Calculated properties

Formula & Symmetry & System & measured & Functional & Remark & Result \\
\hline
FeB-type HfSi & - & - & volume = 16.97 Å³/atom (diffraction) & the RPA on the volume (on r²SCAN's orbitals) & - & V$_{0}$ (RPA) 16.86 Å^3/atom \\
GeSb & C2/m & - & - & r²SCAN+rVV10 & - & calculated electronic band gap 0.21 eV \\
barium molybdenum fluoride BaMo$_{2}$F$_{8}$ & Immm & - & - & r²SCAN+U & without LO-TO splitting & top zone-centre optical mode 531 cm^-1 \\
CaZnOS & P6$_{3}$mc & F$_{\mathrm{S}}$ center & - & r²SCAN with HSE06 band edges & further charges may be stable & ε(−/+) − E$_{v}$ 2.50 eV; E$_{c}$ − ε(−/+) 1.55 eV \\
P63/m Ba4Ta2O9(0001) on P42/nmc HfO2(101) & - & - & - & r²SCAN+rVV10 & - & interfacial work of separation 0.83 J m-2; shortest nearest-neighbor distance across the interface 2.07 Å; interface dipole potential step ΔV -4.13 eV \\
Rb$_{5}$NbS$_{4}$F$_{2}$ & Amm2 & - & - & r²SCAN+rVV10 & - & hole eff. mass (b direction) 2.8 m_0; effective hole mass along the crystallographic c axis 12 m_0 \\
Na$_{4}$Al$_{3}$Si$_{3}$O$_{12}$(OCN) & Ccc2 & - & - & HSE06 & - & calculated electronic band gap 6.03 eV \\
ScHf$_{2}$Zr$_{7}$ intermetallic & Immm & - & - & r2SCAN & - & B$_{0}$ 92 GPa \\